Formula; Symmetry; System; Theory; Remark; Result; measured
MgHg3S4; P-43m; S on Hg's site; r2SCAN+rVV10 with HSE06 band edges; -; "transition level above valence band (+3/+2) 0.09 eV; transition level below conduction band (+3/+2) 1.28 eV; transition level above valence band (+2/+1) 0.39 eV; transition level below conduction band (+2/+1) 0.98 eV; transition level above valence band (+1/0) 0.70 eV; transition level below conduction band (+1/0) 0.67 eV"; -
AgGaSn; Cm; -; r2SCAN; -; "width of hyperbolic range 0.00 eV; mean interband ε2 from 800 to 2500 nm 73"; -
NbNi3; Pmmn; -; LDA; -; formation energy -0.35 eV/atom; formation enthalpy = -127.2 kJ/mol (powder, calorimetry)
F6MoSb; R-3; -; HSE06; -; largest spin moment on one atom 2.622 μB; -
m-LaNbO4; -; -; HSE06; -; computed smallest direct gap 5.348 eV; optical gap = 4.35 eV (from a fit that allows for excitons, at an unstated temperature, by diffuse reflectance, on a powder)
Sc2Se2Te; Immm; -; r2SCAN+rVV10; -; "mean Bader basin volume (Sc) 11.0 Å³; mean Bader basin volume (Te) 44.0 Å³; mean Bader basin volume (Se) 33.4 Å³"; -
C2Hf2Ti; C2/m; -; r2SCAN, with independent particles; -; "film's extinction coefficient k at 365 nm 1.95; film's refractive index n at 365 nm 2.58"; -
Hf3Mg2Sc2; Cmmm; -; r2SCAN; -; "quadrupole coupling size (Mg) 4.37 MHz; highest NQR line (Mg) 1.17 MHz"; -
(100)-oriented Cr2FeS4 surface; C2/m; terminated by half a layer of Fe over 2 S; r2SCAN; -; outer atoms move out from slab middle (Fe) -0.47 Å; -
(10-10)-oriented B3Sc4Se3Si3Zr2 surface; P-62m; -; r2SCAN; -; work function 3.83 eV; -
AlHf2Si; Amm2; -; r2SCAN; -; bulk modulus 139 GPa; -
La2Pt3Sn; P63/mmc; -; r2SCAN; -; "permittivity at 633 nm (ε1) 3.7; permittivity at 633 nm (ε2) 21"; -
FeNiPt; C2; -; r2SCAN; -; "states at the Fermi level per eV per atom of its element (Fe 3d) 0.51; states at the Fermi level per eV per atom of its element (Ni 3d) 0.73; states at the Fermi level per eV per atom of its element (Pt 5d) 0.31"; -
Br8Cu2Tl; P-1; -; r2SCAN+rVV10; -; formation energy -0.38 eV/atom; -
IrO6Ra2Sr; Fm-3m; -; r2SCAN; -; distance to the next valence band of its spin 0.00 eV; -
Ti2ON2; P1; -; r2SCAN; -; "electrons per atom (filled shells, Ti 3d) 2.1; band centre from the valence band top (filled shells, Ti 3d) -3.19 eV; electrons per atom (filled shells, O 2p) 4.9; band centre from the valence band top (filled shells, O 2p) -3.88 eV; electrons per atom (filled shells, N 2p) 4.1; band centre from the valence band top (filled shells, N 2p) -2.48 eV"; -
La6RuZn2; Amm2; -; r2SCAN; -; resistivity times mean free path along worst axis 48.7 ×10⁻¹⁶ Ω m²; -
ZrMnIr2; P4/mmm; -; r2SCAN; -; "reflectance (450 nm) 58 %; reflectance (550 nm) 54 %; reflectance (633 nm) 52 %; reflectance (650 nm) 52 %"; -
B2CRu2Y2; C2/m; -; r2SCAN; -; volume 14.9 Å³/atom; -
ordered Hf1.5Ti0.5BiP; P3m1; -; r2SCAN; -; states at Fermi level with spin-orbit coupling 0.25 per eV per atom; -
Nb2O5; P-1; 8 GPa; HSE06+D3; -; "lattice constant a 3.807 Å; lattice constant b 4.059 Å; lattice constant c 5.180 Å; density 5.981 g/cm³; mean distance to the nearest neighbour 1.861 Å; shortest distance from O to its first shell of neighbours 1.832 Å"; Nb2O5 (phase not stated) at ambient pressure: density = 4.6 g/cm³ (given as specific gravity)
AlGaSe6Zn3; R3; vacancy on the zinc sublattice (V_Zn); r2SCAN with HSE06 band edges; -; "zero phonon line (hole capture at charge -2) 1.47 eV; relaxation energy (hole capture at charge -2) 0.26 eV; mean phonon energy (hole capture at charge -2) 27 meV; lower bound on the Huang Rhys factor (hole capture at charge -2) 9.8; classical barrier to nonradiative capture (hole capture at charge -2) 1.37 eV; emission peak if radiative (hole capture at charge -2) 1.20 eV"; -
Li3Mn4O12Pa; Im-3; -; r2SCAN+U; -; electron effective mass 1.00 m_e; -
CoNi2Pt3; Cmmm; -; r2SCAN; -; magnetic moment 0.85 μB/atom; -
SrTi2H6; Pnma; -; r2SCAN; -; magnetic moment 0.00 μB/atom; -
Ca2GeO4; Pnma; -; HSE06; -; "computed least direct gap 5.57 eV; computed band gap with spin-orbit coupling 5.46 eV; density 3.54 g/cm³; energy above competing phases -44 meV/atom"; density = 3.53 g/cm³ (γ, olivine type)
S4SnSr2; Ama2; vacancy on the strontium sublattice (V_Sr), 4b site (0.25, 0.19, 0.46), under growth conditions most favorable to the defect; r2SCAN+rVV10 with HSE06 band edges; further charges may be stable; formation energy with Fermi level in mid gap 1.01 eV; -
Ga4BAs5; I-4m2; -; PBEsol; -; volume 20.7 Å³/atom; -
amorphous Fe61Co19B15W5; -; -; r2SCAN; "a learned potential made the glass; this method failed its lab check"; vibrational thermal conductivity at 300 K 0.86 W/(m K); -
C12H10Li2N4O10; P21/m; -; r2SCAN+rVV10; -; "field gradient Vzz (Li) -0.138 ×10²¹ V/m²; field gradient's asymmetry (Li) 0.72; quadrupole coupling size (Li) 0.134 MHz; highest NQR line (Li) 0.072 MHz"; -
Mn2Pd7Sn3; I4/mmm; -; r2SCAN; -; "shear modulus 32 GPa; Young's modulus 89 GPa"; -
Fe3Ir4Si; I4/mmm; -; AM05; -; magnetic moment 0.00 μB/atom; -